Simulation summary

crystal  symmetry  system  measured  method  remark  calculated bandgap energy [eV]
tetragonal IrPdNi4Ge4Si2  No. 107  (100)-plane biaxial strain: +1.6%  -  r2SCAN+rVV10+SOC  -  0.00
scrutinyite-type tin dioxide  -  +3.6% [010]/[100] shear strain  SnO2 (Pbcn): band gap 3.74 eV (film, optical transmission)  TASK  -  2.95
monoclinic SrCaN  No. 11  -  -  HSE06  -  0.00
monoclinic Ag3AuF6  No. 14  -  -  HSE06  -  2.15
monoclinic MgAu2F8  No. 12  -  -  HSE06  -  3.68
tetragonal Tl2GeI4  No. 139  -  -  GW (G0W0@HSE06)  -  1.24
tetragonal CuBe2GaSe4  No. 121  -  -  HSE06  -  2.77
BaNiF6  R-3  -  -  HSE06  -  4.29
tetragonal MnCo2Ni  No. 119  -  -  HSE12  -  0.00
orthorhombic KSb3O4Br2  No. 38  -  -  r2SCAN  -  2.17
rhombohedral Ti8C3ON3  No. 166  -  -  r2SCAN  -  0.00
rhombohedral CaGeBr  No. 166  -  -  HSE06  -  0.79
BaMg2In  P4/nmm  -  -  r2SCAN  -  0.00
InTe  Pnnm  -  InTe (tetragonal TlSe-type, I4/mcm): band gap 0.4 eV (77 K, scanning tunnelling spectroscopy)  r2SCAN  doubtful: it relaxed to a cell whose proportions differ from the given one's by over 8%  0.77
B2 ScAl  Pm-3m  -  -  r2SCAN  -  0.00
rhombohedral Sc2SbTe  No. 166  -  -  HISS  -  0.00
wurtzite CdTe  P63mc  -  CdTe (P63mc): band gap 1.47 eV (film, UV-Vis absorption)  PBEsol  -  0.68
orthorhombic La2ZnCu  No. 38  -  -  PBEsol  -  0.00
SrFeSbO6  P312  -  -  HSE06  -  2.98
orthorhombic KNaTe  No. 62  -  -  HSE06  -  2.80
monoclinic VNi2Te3  No. 11  freestanding sheet, N = 2 layers  -  rVV10  -  0.00
Ag2BeSnTe4  I-42m  -  -  HSE06  -  0.29
hexagonal KNbTe2  No. 187  -  -  HSE06  -  1.05
hexagonal EuIr3B2  No. 191  -  -  r2SCAN  -  0.00